DFT results

## Zn2STe (space group R3m), (11-20) surface, 4.0 Å film
HSE06@PBE results
calculated lowest direct bandgap: 3.603 eV

## SnGaBaH (space group No. 156)
HSE06@PBE results
remark: doubtful: the step to a band edge, which was taken from another method's bands, may not hold here
calculated lowest direct bandgap: 0.717 eV

## KO<sub>3</sub>Br (space group No. 160), under biaxial strain of +3.6% in the (0001) plane
r²SCAN results
calculated lowest direct bandgap: 4.250 eV

## HgMg<sub>2</sub>SeTe<sub>2</sub> (space group No. 119)
HSE06@PBE results
calculated lowest direct bandgap: 1.590 eV

## TiSiC2 (space group P3m1), +2% uniaxial strain along [1-100], other dimensions held
revPBE results
remark: doubtful: the k-points may have missed a band edge, or a crossing of bands
calculated lowest direct bandgap: 1.121 eV

## CuAu-ordered InGaP2 (space group P-4m2), -1% biaxial strain in the (001) plane
PBE results
calculated lowest direct bandgap: 1.024 eV
experiment: unstrained Ga0.5In0.5P (alloy, F-43m): band gap = 1.9 eV (298 K, direct, random alloy (disordered Ga/In))

## B3 AlSb
PBE results
calculated lowest direct bandgap: 1.305 eV
experiment: smallest direct gap = 2.3 eV (zincblende, 295 K, critical point E0, electroreflectance)

## wurtzite SiC, under biaxial strain of -0.5% in the (10-10) plane
GW (G₀W₀@PBE) results
calculated lowest direct bandgap: 4.974 eV
experiment: unstrained SiC (cubic, F-43m): smallest direct gap = 6.0 eV (300 K)

## In<sub>2</sub>S<sub>2</sub>Se(1 0 0) (space group No. 5), film thickness 4.9 Å
rVV10 results
calculated lowest direct bandgap: 0.846 eV

## zinc-blende BP, uniaxially strained by +2% along [111]
HSE06@PBE results
calculated lowest direct bandgap: 3.955 eV
experiment: BP (F-43m): smallest direct gap = 4.25 eV (film, photo- and electroreflectance)

## CuAu-ordered AlGaAs<sub>2</sub>, uniaxially strained by +0.8% along [001]
HSE06@PBE results
calculated lowest direct bandgap: 1.819 eV

## HfSSe (space group No. 164)
PBE+D3(BJ) results
calculated lowest direct bandgap: 1.513 eV